DFT results

AlLuF₆ in No. 86 | r²SCAN (remark: without LO-TO splitting) | highest-frequency Γ mode without LO–TO splitting 659 1/cm
NbWC in P4/nmm | SevenNet-0 (machine-learned potential) (remark: without LO-TO splitting) | highest-frequency Γ mode without LO–TO splitting 607 1/cm
Au₃NaSe₂ in No. 164 | r²SCAN (remark: without LO-TO splitting) | highest-frequency Γ mode without LO–TO splitting 242 1/cm
merenskyite (palladium ditelluride), +2.4% biaxial strain parallel to (0001), zero out-of-plane strain | GGA-PBE (remark: without LO-TO splitting) | highest-frequency Γ mode without LO–TO splitting 166 1/cm
L12 Pt3Sn in Pm-3m | GGA-PBEsol (remark: without LO-TO splitting) | highest-frequency Γ mode without LO–TO splitting 177 1/cm
fluorite-type barium fluoride | GGA-PBEsol (remark: without LO-TO splitting) | highest-frequency Γ mode without LO–TO splitting 243 1/cm; vs expt.: highest zone-centre phonon = 240.9 cm⁻¹ (fluorite, single crystal, 300 K, Raman spectroscopy)
Al₂Ta₃Ti₃ in No. 155 | PET-OMat-S (machine-learned potential) (remark: without LO-TO splitting) | highest-frequency Γ mode without LO–TO splitting 299 1/cm
ceria (CeO₂) in No. 225, at 6 GPa | GGA-PBEsol (remark: without LO-TO splitting) | highest-frequency Γ mode without LO–TO splitting 455 1/cm; vs expt.: CeO2 (cubic fluorite, Fm-3m) at ambient pressure: highest zone-centre phonon = 462 cm⁻¹ (powder, Raman spectroscopy)